Simulation summary

Mg2SeS (space group R-3m, No. 166), pH: 7 by a Pourbaix diagram (r2SCAN, with tabulated energies of ions and oxides) -> driving force to decompose in water at pH 7 and 1.23 V 4.18 eV per atom, share of its atoms other than O and H that dissolve or leave as gas at pH 7 and 1.23 V 100 %, volume of the solids with oxygen that it turns into at pH 7 and 1.23 V, over its own 0.0
Hf6N (space group P-31m), pH: 7 by a Pourbaix diagram (r2SCAN, with tabulated energies of ions and oxides) -> driving force to decompose in water at pH 7 and 1.23 V 9.21 eV per atom, share of its atoms other than O and H that dissolve or leave as gas at pH 7 and 1.23 V 14 %, volume of the solids with oxygen that it turns into at pH 7 and 1.23 V, over its own 1.5
MgZr2N3 (space group C2/c, No. 15), pH: 7 by a Pourbaix diagram (r2SCAN, with tabulated energies of ions and oxides) -> driving force to decompose in water at pH 7 and 1.23 V 3.58 eV per atom, share of its atoms other than O and H that dissolve or leave as gas at pH 7 and 1.23 V 67 %, volume of the solids with oxygen that it turns into at pH 7 and 1.23 V, over its own 1.0